According to WC, beta-Li3N (uniaxially strained by +1.5% along [1-100]) has an atomic volume of 9 Å³ per atom. As measured, unstrained Li3N (P6/mmm) has a volume of 11.36 Å³/atom (diffraction). According to DFT (r2SCAN), sodium chromium vanadium oxide (NaCrVO6) [#143] has a computed minimum direct energy gap of 2.10 eV. At the r²SCAN+U level, ClF2Fe [#9] shows a maximal altermagnetic spin-splitting energy of 0.19 eV, an average AM spin splitting of 0.029 eV and an energy by which the lowest altermagnetic ordering is favored over its best non-AM competitor of 42.7 meV per magnetic atom. At the DFT (r2SCAN) level, F7K3Si [#127] shows an optical permittivity ε_opt of 1.95. At the DFT (PBE) level, tantalum rhenium boride (Ta3ReB4) [#71] shows a total magnetic moment per atom of 0.0 μ_B/atom. At the DFT (r2SCAN) level, SbTeU [#129] (remark: the magnetic order is undecided) shows a total magnetic moment per atom of 0.9 μ_B/atom. Experimentally, it has a saturation moment per atom of 0.6433 μB (2 K, vibrating-sample magnetometry). According to DFT (r2SCAN), intermetallic Pd2CuAl [#123] has a volumetric mass density of 9.28 g cm⁻³, a formation energy ΔEcp relative to the most competing phases of 18 meV/atom, a cohesive energy per atom of 4.54 eV per atom and a DOS at the Fermi level of 0.18 per eV per atom. At the DFT (r2SCAN) level, ThTi2N4 [I-42d] shows an atomic volume of 13 Å³ per atom. According to r²SCAN+U+rVV10, Ge3Mn2O8 [#166] has a maximum magnetic moment on an individual atom of 4.18 μ_B, a saturation magnetisation μ_0M_s of 0.00 T and an energy gain of the FM state over the most stable alternative spin configuration of -2 meV per magnetic atom. At the hybrid DFT (HSE06) level, yttrium gallium nitride (YGaN2) [#115] shows a computed smallest valence-to-conduction band gap at the same k-point of 3.008 eV. At the DFT (PBEsol) level, rock-salt OSr (3 GPa) (remark: without LO-TO splitting) shows a highest Γ-point phonon frequency of 224 1/cm. Measurements on OSr (Fm-3m) at ambient pressure find a highest zone-centre phonon of 224 cm⁻¹. According to r²SCAN+rVV10, cesium lead oxide (Cs2PbO2) [#14] has a volumetric mass density of 6.10 g cm⁻³, a formation energy ΔEcp relative to the most competing phases of 26 meV/atom and a cohesive energy per atom of 3.48 eV per atom. At the DFT (PBE) level, Nd2CuO4-type La2O4Pd (without spin polarization) shows a formation energy per atom of -2.6 eV per atom. At the r²SCAN+D3(BJ)-ATM level, ordered Mg0.5Zn0.5O [#160] (biaxially strained by +1.2% in the (0001) plane) shows a low-frequency dielectric constant of 7. At the r²SCAN+rVV10 level, ZnBeVN3 [Cc] shows an atomic volume of 10 Å³ per atom. According to DFT (PBEsol), bct In (uniaxially strained by +2.4% along [100]) has a near-Fermi-level density of states (DOS, window half-width ≈ 0.2 eV) of 0.444 states/eV per atom, a Fermi velocity averaged over the Fermi surface of 15.00 10⁵ m/s, a direction-averaged Drude plasma frequency of 10.75 eV and a direction-averaged ρλ of 6.885 10⁻¹⁶ Ω m². In the lab, unstrained In (I4/mmm) shows a plasma energy of 10.9 eV (unrestricted Drude plus two-Lorentz fit). At the HSE06, on r²SCAN+rVV10's cells level, rubidium lithium rhodium bromide (Rb2LiRhBr6) [#225] shows a HSE06 gap pressure coefficient ∂Eg/∂p of -18.2 meV per GPa. According to rev-vdW-DF2, BrS4TaTl4 [#82] has a total magnetic moment per atom of 0.0 μ_B/atom. According to PET-OMAD-S (machine-learned potential), cadmium zinc telluride (Cd2ZnTe3) [#119] has a C44 of 23.20 GPa, a Poisson's ratio (Hill) of 0.327, a longitudinal sound velocity vl (polycrystalline) of 3.345 km s⁻¹, an isotropic aggregate VS of 1.696 km s⁻¹ and a Debye temperature derived from elastic moduli of 178.1 K. At the DFT (r2SCAN) level, calcium lutetium aluminum oxide (CaLuAlO4) [#129] shows a volumetric mass density of 6.28 g cm⁻³, a formation energy ΔEcp relative to the most competing phases of 69 meV/atom and a cohesive energy per atom of 6.49 eV per atom. At the hybrid DFT (HSE06) level, GaHKSb [#156] shows a computed bandgap of 1.5 eV. According to the learned potential PET-OMATPES, at its own relaxed structure and not DFT's, Ce3Mn2Ru7Si6 [C222] has a V0 (MLIP-relaxed structure) of 16.32 Å³ per atom, a formation energy ΔEf with structures relaxed and evaluated by a machine-learned interatomic potential of -0.717 eV per atom and a ΔE_MLIP vs. competing phases (all phases MLIP-relaxed) of 90 meV/atom. According to DFT (r2SCAN), fluorite-type In2Pt has a near-Fermi-level density of states (DOS, window half-width ≈ 0.2 eV) of 0.361 states/eV per atom and a Fermi velocity averaged over the Fermi surface of 11.91 10⁵ m/s. At the PET-MAD-S 1.6 (machine-learned potential) level, C2SiTa [#156] shows a C44 of 71.18 GPa, a Poisson's ratio (Hill) of 0.304, a longitudinal sound velocity vl (polycrystalline) of 6.551 km s⁻¹, an isotropic aggregate VS of 3.478 km s⁻¹ and a Debye temperature derived from elastic moduli of 501.2 K.